First-principles data

Crystal; Space group; System; Functional; Remark; Result; measured
6H-SiC; P63mc; +3% uniaxial strain along [0001]; GFN1-xTB (tight binding); -; me* 0.63 m₀; unstrained SiC (6H, P63mc): electron mass = 0.69 m_e
rock-salt zirconium nitride; Fm-3m; ε_biax = -3% in the (001) plane, all other strains zero; DFT (PBEsol); without LO-TO splitting; highest Γ-point phonon frequency 589 cm^-1; -
RbCu2TaS4; Ama2; -; HSE06 hybrid DFT; -; computed lowest direct bandgap 3.14 eV; -
ZrSnO4; Pmn21; -; DFT (PBE); -; volume per atom 13 Å³ per atom; -
Li2ZrBr6; P-31m; -; r2SCAN+rVV10; -; "minimum optical vibrational frequency 64 cm^-1; frequency of the highest optical mode at the Γ point (LO–TO splitting included) 325 cm^-1; total width Δω of the hyperbolic spectral ranges 139 cm^-1"; -
magnesium aluminate spinel; Fd-3m; -; DD-r2SCANH; -; minimum direct energy gap less the fundamental gap with the dielectric-dependent hybrid DD-r²SCANH 0.01 eV; -
Th2Pt2Te; I4/mmm; -; DFT (PBE); -; "D_calc 12.41 g/cm^3; energy relative to the most stable decomposition products 184 meV per atom; cohesive energy of the solid 6.25 eV atom⁻¹; total density of states (TDOS) at EF 0.75 per eV per atom"; -
NaMnF4; I41md; -; HSE06 hybrid DFT; -; computed lowest direct bandgap 4.42 eV; -
Zr3InN; Imma; -; DFT (PBEsol); -; volume per atom 18 Å³ per atom; -
sodium bismuthate (NaBiO3); Fd-3m; -; r2SCAN meta-GGA; -; volume per atom 15 Å³ per atom; NaBiO3 (R-3): volume = 14.30 Å³/atom (diffraction)
InGaSb2; P3m1; (11-20) surface, 6.7 Å film; HSE06 hybrid DFT; -; valence band maximum below the vacuum level 5.3 eV; -
orthorhombic molybdenum trioxide; -; nanosheet, 2 layers thick; rev-vdW-DF2; -; cleavage energy 0.3 J/m²; -